When Cr2O3 (R-3c, in the basal plane) is measured, the electronic permittivity is 5.73.